Simulation summary

At the DFT (r2SCAN) level, intermetallic Ni₃Zn [Pm-3m] shows a net moment of 0.36 μB per atom.
Experiment gives HfFe2 (Fd-3m) a saturation moment per atom of 1.12 μB (4.2 K, saturation magnetization). According to v2-sregTM, C15 HfFe₂ has a net moment of 1.13 μB per atom.
According to r2SCAN+U, cobalt chromium fluoride (CoCrF₅) [Immm] has a net moment of 0.00 μB per atom.
According to DFT (r2SCAN), Zr3Co8Cu [R3m] has a net moment of 0.80 μB per atom.
At the r2SCAN+U level, V₂OF₄ [C2/c] shows a net moment of 0.00 μB per atom.
At the DFT (r2SCAN) level, CaCu5-type YFe5 [P6/mmm] shows a net moment of 2.03 μB per atom.
At the r2SCAN+rVV10 level, C₄H₆MnN₆O₃ [P2₁/c] shows a net moment of 0.00 μB per atom.
According to BEEF-vdW, yttrium cobalt silver oxide (Y₂CoAgO₆) [R-3] (at the lattice parameters of Y₂CoCuO₆) has a net moment of 0.20 μB per atom.